{"compound": "Ag₅VO₄F₂", "space_group": "Amm2", "method": "r2SCAN meta-GGA", "high-frequency dielectric constant ε_∞": 5.16, "phonon contribution to the static permittivity": 6.74, "optical index n": 2.27, "Δn": 0.138, "sub-bandgap reflectance": 0.151, "clamped-ion polarisability [Å³ per formula unit]": 23.8}
{"compound": "SrGa₂Te₄", "space_group": "Cccm", "method": "HSE06 hybrid DFT", "high-frequency dielectric constant ε_∞": 7.79, "optical index n": 2.79, "Δn": 0.430, "sub-bandgap reflectance": 0.223, "clamped-ion polarisability [Å³ per formula unit]": 38.0}
{"compound": "trizinc tellurate", "space_group": "R3", "method": "r2SCAN meta-GGA", "high-frequency dielectric constant ε_∞": 4.24, "phonon contribution to the static permittivity": 11.4, "optical index n": 2.06, "Δn": 0.033, "sub-bandgap reflectance": 0.120, "clamped-ion polarisability [Å³ per formula unit]": 13.3}
{"compound": "CsZn2(BO3)Cl2", "space_group": "R32", "method": "r2SCAN meta-GGA", "high-frequency dielectric constant ε_∞": 2.42, "phonon contribution to the static permittivity": 2.34, "optical index n": 1.56, "Δn": 0.002, "sub-bandgap reflectance": 0.047, "clamped-ion polarisability [Å³ per formula unit]": 16.0}
{"compound": "KCaBe2(BO3)2F", "space_group": "P-31c", "method": "r2SCAN meta-GGA", "high-frequency dielectric constant ε_∞": 2.57, "phonon contribution to the static permittivity": 4.26, "optical index n": 1.60, "Δn": 0.071, "sub-bandgap reflectance": 0.054, "clamped-ion polarisability [Å³ per formula unit]": 11.5}
{"compound": "weberite-type La₃TaO₇", "space_group": "Cmcm", "method": "r2SCAN meta-GGA", "remark": "has imaginary modes", "high-frequency dielectric constant ε_∞": 4.48, "optical index n": 2.12, "Δn": 0.024, "sub-bandgap reflectance": 0.128, "clamped-ion polarisability [Å³ per formula unit]": 21.2, "maximum polar LO phonon wavenumber [cm^-1]": 682}
{"compound": "Rb₂Te₂", "space_group": "P6̄2m", "method": "HSE06 hybrid DFT", "high-frequency dielectric constant ε_∞": 3.94, "optical index n": 1.99, "Δn": 0.622, "sub-bandgap reflectance": 0.109, "clamped-ion polarisability [Å³ per formula unit]": 22.1}
{"compound": "zinc indium selenide", "space_group": "P4̄2m", "method": "r2SCAN and r2SCAN+rVV10", "high-frequency dielectric constant ε_∞": 6.90, "phonon contribution to the static permittivity": 3.60, "optical index n": 2.63, "Δn": 0.006, "sub-bandgap reflectance": 0.201, "clamped-ion polarisability [Å³ per formula unit]": 29.7, "measured": "ZnIn2Se4 (I-4): electronic permittivity = 6.84 (film, nanostructure, transmittance and reflectance)"}
{"compound": "BiSbTe₃", "space_group": "R3m", "method": "r2SCAN and r2SCAN+rVV10", "high-frequency dielectric constant ε_∞": 29.7, "phonon contribution to the static permittivity": 75.3, "optical index n": 5.45, "Δn": 1.248, "sub-bandgap reflectance": 0.476, "clamped-ion polarisability [Å³ per formula unit]": 36.7}
{"compound": "La2Ga4O9", "space_group": "Pbam", "method": "HSE06 hybrid DFT", "high-frequency dielectric constant ε_∞": 3.67, "optical index n": 1.91, "Δn": 0.030, "sub-bandgap reflectance": 0.099, "clamped-ion polarisability [Å³ per formula unit]": 22.2}
{"compound": "antiferroelectric lead(II) zirconate", "method": "HSE06 hybrid DFT", "high-frequency dielectric constant ε_∞": 5.29, "optical index n": 2.30, "Δn": 0.047, "sub-bandgap reflectance": 0.155, "clamped-ion polarisability [Å³ per formula unit]": 10.1, "measured": "electronic permittivity = 4.8, refractive index = 2.2 (at 589 nm, greatest principal value)"}
{"compound": "Sr₆Nb₂O₁₁", "space_group": "P1", "method": "r2SCAN meta-GGA", "high-frequency dielectric constant ε_∞": 3.75, "phonon contribution to the static permittivity": 12.4, "optical index n": 1.94, "Δn": 0.022, "sub-bandgap reflectance": 0.102, "clamped-ion polarisability [Å³ per formula unit]": 33.4}